Calculations on orthorhombic Zn(NH3)CO3 (Pna21) with r2SCAN+rVV10 yield a V/N of 10.1 Å^3/atom.
Calculations on cubic LuNiZn4 (F-43m) with rMS-RPBEl yield a V/N of 15.3 Å^3/atom.
Calculations on tetragonal KNa13LaTcSi4O20 (I-4) with r²SCAN yield a V/N of 13.3 Å^3/atom.
Measurements on unstrained Cu2NiSn (Fm-3m) find a volume of 13.26 Å³/atom (diffraction). Calculations on Cu2NiSn (P4/mmm) (-1.5% uniaxial strain along [110]) with r²SCAN yield a V/N of 13.4 Å^3/atom.
With r²SCAN, we obtain for orthorhombic V3PdPt4 (Pmmm) a V/N of 14.5 Å^3/atom.
Calculations on trigonal Rb24La7VSb16O48 (P-3m1) with r²SCAN yield a V/N of 21.1 Å^3/atom.
Calculations on trigonal NaAuCdS2 (P3m1) with r²SCAN yield a V/N of 22.3 Å^3/atom.
Calculations on tetragonal Al5P4As (I-4m2) (ε_[100] = -1.2%, uniaxial) with r²SCAN yield a V/N of 20.8 Å^3/atom.